rhombohedral bismuth (Bi) (R-3m) | PET-OMAD-S (machine-learned potential) | αV/3 (300 K): 10.80 ppm/°C | mean Gruneisen parameter ⟨γ⟩ (300 K): 0.911 | heat capacity at 300 K under constant pressure: 24.89 J/(mol K) | entropy at 298.15 K: 54.98 J/(mol K); vs experiment: linear thermal expansion coefficient 13.3 10⁻⁶/K, Grüneisen parameter 1.1, heat capacity 25.7 J/(mol K) (293 K), standard entropy 13.56 cal/(mol K) (rhombohedral)
zinc blende ZnO | DFT (PBEsol) | αV/3 (300 K): 3.352 ppm/°C | mean Gruneisen parameter ⟨γ⟩ (300 K): 0.519 | heat capacity at 300 K under constant pressure: 40.24 J/(mol K) | entropy at 298.15 K: 45.22 J/(mol K); vs experiment: ZnO (P63mc): linear thermal expansion coefficient 6.7 10⁻⁶/K (293 to 1273 K), Grüneisen parameter 0.64 (298 K), standard entropy 43.64 J/(mol K) (single crystal, 298.15 K, calorimetry); ZnO (zincite, P63mc): heat capacity 40.25 J/(mol K) (298 K)
B1 barium sulphide (BaS) | PET-OMAD-S (machine-learned potential) | αV/3 (300 K): 12.96 ppm/°C | mean Gruneisen parameter ⟨γ⟩ (300 K): 1.368 | heat capacity at 300 K under constant pressure: 48.92 J/(mol K) | entropy at 298.15 K: 80.76 J/(mol K); vs experiment: linear thermal expansion coefficient 12 10⁻⁶/K (cubic, 298 to 1273 K), heat capacity 49.4 J/(mol K) (298.15 K, evaluated compilation), standard entropy 18.7 cal/(mol K) (298.15 K, low-temperature calorimetry)
NaCl-type tin(II) selenide (SnSe) | PET-OMAD-S (machine-learned potential) | αV/3 (300 K): 20.58 ppm/°C | mean Gruneisen parameter ⟨γ⟩ (300 K): 2.170 | heat capacity at 300 K under constant pressure: 51.02 J/(mol K) | entropy at 298.15 K: 95.92 J/(mol K); vs experiment: SnSe (Pnma): heat capacity 51.76 J/(mol K) (298.15 K, differential scanning calorimetry), standard entropy 86.2 J/(mol K) (298 K)
ordered ZnTe0.75Se0.25 (P-43m) | DFT (PBEsol) | αV/3 (300 K): 8.177 ppm/°C | mean Gruneisen parameter ⟨γ⟩ (300 K): 0.874 | heat capacity at 300 K under constant pressure: 48.22 J/(mol K) | entropy at 298.15 K: 79.76 J/(mol K) | birefringence Δn (ne − no): 0.000
Ru4YLaSi4 (Cmmm) | DFT (PBEsol) | αV/3 (300 K): 6.651 ppm/°C | mean Gruneisen parameter ⟨γ⟩ (300 K): 1.346 | heat capacity at 300 K under constant pressure: 225.8 J/(mol K) | entropy at 298.15 K: 268.6 J/(mol K)
scheelite-type calcium molybdate (CaMoO4) (I4_1/a) | PET-OMAD-S (machine-learned potential) | αV/3 (300 K): 14.44 ppm/°C | mean Gruneisen parameter ⟨γ⟩ (300 K): 1.413 | heat capacity at 300 K under constant pressure: 116.28 J/(mol K) | entropy at 298.15 K: 124.92 J/(mol K); vs experiment: linear thermal expansion coefficient 15.9 10⁻⁶/K (scheelite, polycrystal, 298 to 1123 K, dilatometry), Grüneisen parameter 0.884 (293 K, Hill average from single-crystal elastic constants), heat capacity 115 J/(mol K) (tetragonal), standard entropy 122.6 J/(mol K) (298.15 K, evaluated compilation)
cubic perovskite potassium tantalum oxide (KTaO3), 2 GPa | DFT (PBEsol) | αV/3 (300 K): 5.340 ppm/°C | mean Gruneisen parameter ⟨γ⟩ (300 K): 1.287 | heat capacity at 300 K under constant pressure: 101.05 J/(mol K) | entropy at 298.15 K: 108.20 J/(mol K); vs experiment: KTaO3 (Pm-3m) at ambient pressure: linear thermal expansion coefficient 6.8 10⁻⁶/K (single crystal), heat capacity 100 J/(mol K) (powder, 303.15 K, differential scanning calorimetry); KTaO3 (cubic perovskite, Pm-3m) at ambient pressure: Grüneisen parameter 1.4 (298 K)
AlB2-type titanium diboride (TiB2) (P6/mmm) | DFT (PBE) | αV/3 (300 K): 4.956 ppm/°C | mean Gruneisen parameter ⟨γ⟩ (300 K): 1.310 | heat capacity at 300 K under constant pressure: 44.55 J/(mol K) | entropy at 298.15 K: 27.969 J/(mol K); vs experiment: linear thermal expansion coefficient 8.1 10⁻⁶/K (298 to 1573 K), heat capacity 10.58 cal/(mol K) (298 K), standard entropy 28.48 J/(mol K) (298.15 K, adiabatic calorimetry)
CuAu-ordered GaSb0.5As0.5 | PET-OMAD-S (machine-learned potential) | αV/3 (300 K): 7.321 ppm/°C | mean Gruneisen parameter ⟨γ⟩ (300 K): 0.777 | heat capacity at 300 K under constant pressure: 47.44 J/(mol K) | entropy at 298.15 K: 72.08 J/(mol K)
ordered In0.25Ga0.75Sb (P-43m) | DFT (PBEsol) | αV/3 (300 K): 6.540 ppm/°C | mean Gruneisen parameter ⟨γ⟩ (300 K): 0.725 | heat capacity at 300 K under constant pressure: 48.04 J/(mol K) | entropy at 298.15 K: 80.52 J/(mol K)
Mg7CaGe4 (P-43m) | DFT (PBEsol) | αV/3 (300 K): 15.67 ppm/°C | mean Gruneisen parameter ⟨γ⟩ (300 K): 1.373 | heat capacity at 300 K under constant pressure: 284.5 J/(mol K) | entropy at 298.15 K: 368.5 J/(mol K)
strontium (Sr) (Im-3m) | PET-OMAD-S (machine-learned potential) | αV/3 (300 K): 31.80 ppm/°C | mean Gruneisen parameter ⟨γ⟩ (300 K): 1.381 | heat capacity at 300 K under constant pressure: 25.64 J/(mol K) | entropy at 298.15 K: 52.87 J/(mol K); vs experiment: Sr (Fm-3m): linear thermal expansion coefficient 22.5 10⁻⁶/K (298 K), Grüneisen parameter 0.93, standard entropy 54.39 J/(mol K) (298 K); Sr (α (A1), Fm-3m): heat capacity 25.15 J/(mol K) (298 K)
gallium antimonide (GaSb), 3 GPa | DFT (PBEsol) | αV/3 (300 K): 3.913 ppm/°C | mean Gruneisen parameter ⟨γ⟩ (300 K): 0.536 | heat capacity at 300 K under constant pressure: 47.36 J/(mol K) | entropy at 298.15 K: 75.90 J/(mol K); vs experiment: GaSb (F-43m) at ambient pressure: Grüneisen parameter 0.75 (high-temperature value, thermal expansion), heat capacity 48.5 J/(mol K) (298.15 K), standard entropy 18.18 cal/(mol K) (298.15 K); GaSb (zincblende, F-43m) at ambient pressure: linear thermal expansion coefficient 6.3 10⁻⁶/K (293 K)
MgCa3S4 (Pm-3m) | DFT (PBEsol) | αV/3 (300 K): 19.81 ppm/°C | mean Gruneisen parameter ⟨γ⟩ (300 K): 2.143 | heat capacity at 300 K under constant pressure: 190.80 J/(mol K) | entropy at 298.15 K: 232.08 J/(mol K)
TlI (Fm-3m) | DFT (PBEsol) | αV/3 (300 K): 35.43 ppm/°C | heat capacity at 300 K under constant pressure: 52.68 J/(mol K) | entropy at 298.15 K: 126.98 J/(mol K); vs experiment: TlI (Cmcm): linear thermal expansion coefficient 45 10⁻⁶/K (300 K), heat capacity 52.5 J/(mol K) (298.15 K), standard entropy 127.6 J/(mol K) (298 K)
B1 lithium bromide (LiBr) | PET-OMAD-S (machine-learned potential) | αV/3 (300 K): 38.47 ppm/°C | mean Gruneisen parameter ⟨γ⟩ (300 K): 1.738 | heat capacity at 300 K under constant pressure: 49.96 J/(mol K) | entropy at 298.15 K: 72.46 J/(mol K); vs experiment: linear thermal expansion coefficient 49.8 10⁻⁶/K (300 K), Grüneisen parameter 1.88 (NaCl structure, 298 K, thermal expansion data), heat capacity 48.91 J/(mol K) (298 K), standard entropy 74.27 J/(mol K) (298.15 K)
rock salt scandium mononitride (ScN) (Fm-3m) | DFT (PBE) | αV/3 (300 K): 8.428 ppm/°C | mean Gruneisen parameter ⟨γ⟩ (300 K): 1.826 | heat capacity at 300 K under constant pressure: 38.74 J/(mol K) | entropy at 298.15 K: 31.16 J/(mol K); vs experiment: linear thermal expansion coefficient 8.4 10⁻⁶/K (face-centred cubic, 293 to 1343 K), heat capacity 37 J/(mol K), standard entropy 7.1 cal/(mol K) (298 K)
sodium iodide (NaI) (Fm-3m) | DFT (PBEsol) | αV/3 (300 K): 41.02 ppm/°C | mean Gruneisen parameter ⟨γ⟩ (300 K): 1.741 | heat capacity at 300 K under constant pressure: 52.08 J/(mol K) | entropy at 298.15 K: 97.18 J/(mol K); vs experiment: linear thermal expansion coefficient 45.5 10⁻⁶/K (300 K), Grüneisen parameter 1.744 (rock salt, single crystal, 300 K, thermodynamic), heat capacity 52.1 J/(mol K) (298.15 K, evaluated compilation), standard entropy 98.53 J/(mol K) (298 K)
Ca2Ge (Fm-3m) | PET-OMAD-S (machine-learned potential) | αV/3 (300 K): 19.31 ppm/°C | mean Gruneisen parameter ⟨γ⟩ (300 K): 1.597 | heat capacity at 300 K under constant pressure: 73.89 J/(mol K) | entropy at 298.15 K: 110.49 J/(mol K)
CsCl-type RuTi | PET-OMAD-S (machine-learned potential) | αV/3 (300 K): 7.759 ppm/°C | mean Gruneisen parameter ⟨γ⟩ (300 K): 1.787 | heat capacity at 300 K under constant pressure: 46.16 J/(mol K) | entropy at 298.15 K: 53.68 J/(mol K)
rock salt rubidium iodide (RbI) | DFT (PBE) | αV/3 (300 K): 46.33 ppm/°C | mean Gruneisen parameter ⟨γ⟩ (300 K): 1.665 | heat capacity at 300 K under constant pressure: 53.04 J/(mol K) | entropy at 298.15 K: 121.76 J/(mol K); vs experiment: linear thermal expansion coefficient 42 10⁻⁶/K (NaCl type), Grüneisen parameter 1.41 (298.15 K, thermodynamic), heat capacity 53.18 J/(mol K) (298 K), standard entropy 118 J/(mol K) (cubic, 298 K)
copper (Cu) | DFT (PBEsol) | αV/3 (300 K): 13.75 ppm/°C | mean Gruneisen parameter ⟨γ⟩ (300 K): 2.041 | heat capacity at 300 K under constant pressure: 24.19 J/(mol K) | entropy at 298.15 K: 30.98 J/(mol K); vs experiment: linear thermal expansion coefficient 17 10⁻⁶/K (mean value), Grüneisen parameter 1.96 (fcc, 298 K, from expansion, compressibility and heat capacity), heat capacity 5.8 cal/(mol K) (293 K, Cp), standard entropy 33.15 J/(mol K) (native copper, 298 K)
copper indium telluride (CuInTe2) (I-42d) | PET-OMAD-S (machine-learned potential) | αV/3 (300 K): 7.560 ppm/°C | mean Gruneisen parameter ⟨γ⟩ (300 K): 0.815 | heat capacity at 300 K under constant pressure: 97.24 J/(mol K) | entropy at 298.15 K: 175.88 J/(mol K); vs experiment: linear thermal expansion coefficient 7.1 10⁻⁶/K (chalcopyrite, 300 K), standard entropy 180.8 J/(mol K) (298 K, integrated from measured Cp, low-temperature calorimetry)